DFT results

formula; space group; lab value; method; result
Cu₂ZnO₄; I4₁/amd; -; r2SCAN meta-GGA; "modulus of rigidity 40 GPa; Young's modulus 105 GPa"
Al₂Si₈C₉O; Cm; -; r²SCAN+rVV10; "modulus of rigidity 170 GPa; Young's modulus 404 GPa"
Bi₃SbTe₆; P2₁/m; -; r²SCAN+rVV10; "modulus of rigidity 8 GPa; Young's modulus 22 GPa"
Ti₄Mn₂Ga₅; P2/m; -; r2SCAN meta-GGA; "modulus of rigidity 50.6 GPa; Young's modulus 131 GPa; Poisson ratio 0.30; ρ 6.30 g/cm^3; bulk modulus under hydrostatic loading 109 GPa"
niobium diarsenide; C2/m; density 7.41 g/cm³ (monoclinic); r2SCAN meta-GGA; "modulus of rigidity 97.8 GPa; Young's modulus 236 GPa; Poisson ratio 0.21; ρ 7.38 g/cm^3; bulk modulus under hydrostatic loading 133 GPa; universal elastic anisotropy (AU) 0.26"
SrWN3; C2/m; -; r2SCAN meta-GGA; "modulus of rigidity 51.1 GPa; Young's modulus 131 GPa; Poisson ratio 0.29; ρ 6.86 g/cm^3; bulk modulus under hydrostatic loading 94.7 GPa; universal elastic anisotropy (AU) 1.1"
Pt(NH3)2Cl2; P-1; density 3.74 g/cm³ (cis isomer); r²SCAN+rVV10; "modulus of rigidity 8.8 GPa; Young's modulus 23.0 GPa; Poisson ratio 0.31; ρ 4.01 g/cm^3; bulk modulus under hydrostatic loading 19.8 GPa; universal elastic anisotropy (AU) 2.6"
CuPd₂Te₄; C2/m; -; r2SCAN meta-GGA; "modulus of rigidity 23.1 GPa; Young's modulus 62.5 GPa; Poisson ratio 0.35; ρ 8.08 g/cm^3; bulk modulus under hydrostatic loading 69.4 GPa; universal elastic anisotropy (AU) 0.71"
NdGaTe₂; P2₁/m; -; r²SCAN+rVV10; "modulus of rigidity 36 GPa; Young's modulus 89 GPa"
Sr₂Pd₂Ag; Immm; -; r2SCAN meta-GGA; "modulus of rigidity 22.5 GPa; Young's modulus 60.0 GPa; Poisson ratio 0.33; ρ 6.75 g/cm^3; bulk modulus under hydrostatic loading 58.7 GPa; universal elastic anisotropy (AU) 0.72"
Sr3AgAl4; Pmmn; -; r2SCAN meta-GGA; "modulus of rigidity 11.2 GPa; Young's modulus 30.5 GPa; Poisson ratio 0.36; ρ 3.45 g/cm^3; bulk modulus under hydrostatic loading 36.3 GPa; universal elastic anisotropy (AU) 16"
AlB2-type HfB2; P6/mmm; shear modulus 223 GPa (ceramic), Young's modulus 480 GPa (hexagonal), Poisson's ratio 0.12 (polycrystal), density 11.2 g/cm³ (ceramic, bulk density), bulk modulus 282 GPa (powder, radial X-ray diffraction under pressure); r2SCAN meta-GGA; "modulus of rigidity 252 GPa; Young's modulus 570 GPa; Poisson ratio 0.13; ρ 11.2 g/cm^3; bulk modulus under hydrostatic loading 256 GPa; universal elastic anisotropy (AU) 0.15"
orthorhombic barium metasilicate; -; -; r2SCAN meta-GGA; "modulus of rigidity 31 GPa; Young's modulus 80 GPa"
Ti₂MoCo; Fm-3m; -; r2SCAN meta-GGA; "modulus of rigidity 75.2 GPa; Young's modulus 197 GPa; Poisson ratio 0.31; ρ 7.34 g/cm^3; bulk modulus under hydrostatic loading 171 GPa; universal elastic anisotropy (AU) 0.48"
Rh₃Pt₃Sn₂; Pmmm; -; r2SCAN meta-GGA; "modulus of rigidity 98.2 GPa; Young's modulus 257 GPa; Poisson ratio 0.31; ρ 15 g/cm^3; bulk modulus under hydrostatic loading 224 GPa; universal elastic anisotropy (AU) 0.14"
Al₂GeO₅; Cmcm; -; r2SCAN meta-GGA; "modulus of rigidity 108 GPa; Young's modulus 279 GPa"
Ba4P2O; P21/c; -; r2SCAN meta-GGA; "modulus of rigidity 20 GPa; Young's modulus 52 GPa"
BaAg₂GeTeS₃; P1; -; r²SCAN+rVV10; "modulus of rigidity 15.2 GPa; Young's modulus 39.9 GPa; Poisson ratio 0.31; ρ 5.31 g/cm^3; bulk modulus under hydrostatic loading 31.6 GPa; universal elastic anisotropy (AU) 1.1"
Ni₅PtAl₆; Cmmm; -; r2SCAN meta-GGA; "modulus of rigidity 75.7 GPa; Young's modulus 199 GPa; Poisson ratio 0.32; ρ 7.36 g/cm^3; bulk modulus under hydrostatic loading 181 GPa; universal elastic anisotropy (AU) 2.2"
spinel CdAl2O4; Fd-3m; -; r2SCAN meta-GGA; "modulus of rigidity 72 GPa; Young's modulus 191 GPa"
Sc₅Rh₄Ga; P4/mmm; -; r2SCAN meta-GGA; "modulus of rigidity 57.4 GPa; Young's modulus 150 GPa; Poisson ratio 0.31; ρ 6.91 g/cm^3; bulk modulus under hydrostatic loading 132 GPa; universal elastic anisotropy (AU) 0.05"
La₂RuPt₃Ga₄; P-4m2; -; r2SCAN meta-GGA; "modulus of rigidity 37.3 GPa; Young's modulus 102 GPa; Poisson ratio 0.37; ρ 10.7 g/cm^3; bulk modulus under hydrostatic loading 131 GPa; universal elastic anisotropy (AU) 0.02"
FeCoPt₆; P4/mmm; -; r2SCAN meta-GGA; "modulus of rigidity 93.1 GPa; Young's modulus 248 GPa; Poisson ratio 0.33; ρ 18.3 g/cm^3; bulk modulus under hydrostatic loading 247 GPa; universal elastic anisotropy (AU) 0.33"
SrPd₄B; Pnma; -; r2SCAN meta-GGA; "modulus of rigidity 43.6 GPa; Young's modulus 116 GPa; Poisson ratio 0.33; ρ 8.69 g/cm^3; bulk modulus under hydrostatic loading 116 GPa; universal elastic anisotropy (AU) 0.36"
Mg₃ZrAg₂; P4/mmm; -; r2SCAN meta-GGA; "modulus of rigidity 36.9 GPa; Young's modulus 94.2 GPa; Poisson ratio 0.28; ρ 5.38 g/cm^3; bulk modulus under hydrostatic loading 69.9 GPa; universal elastic anisotropy (AU) 1.1"
Mn2PdO6; Pnnm; -; r²SCAN+U; "modulus of rigidity 117 GPa; Young's modulus 299 GPa"
BeAl₂SiO₆; Pna2₁; -; r2SCAN meta-GGA; "modulus of rigidity 169 GPa; Young's modulus 413 GPa"
MgHfO3; Pnma; -; r2SCAN meta-GGA; "modulus of rigidity 99.8 GPa; Young's modulus 253 GPa; Poisson ratio 0.27; ρ 7.39 g/cm^3; bulk modulus under hydrostatic loading 180 GPa; universal elastic anisotropy (AU) 0.10"
Sn3Te4; C2/m; -; r²SCAN+rVV10; "modulus of rigidity 9.9 GPa; Young's modulus 27.1 GPa; Poisson ratio 0.37; ρ 6.47 g/cm^3; bulk modulus under hydrostatic loading 32.1 GPa; universal elastic anisotropy (AU) 2.2"
potassium uranate; I4/mmm; -; r2SCAN meta-GGA; "modulus of rigidity 31 GPa; Young's modulus 80 GPa"
Cs4FeO3; P-1; -; r²SCAN+U; "modulus of rigidity 9 GPa; Young's modulus 24 GPa"
CoRhS4; P21/c; -; r2SCAN meta-GGA; "modulus of rigidity 78 GPa; Young's modulus 194 GPa"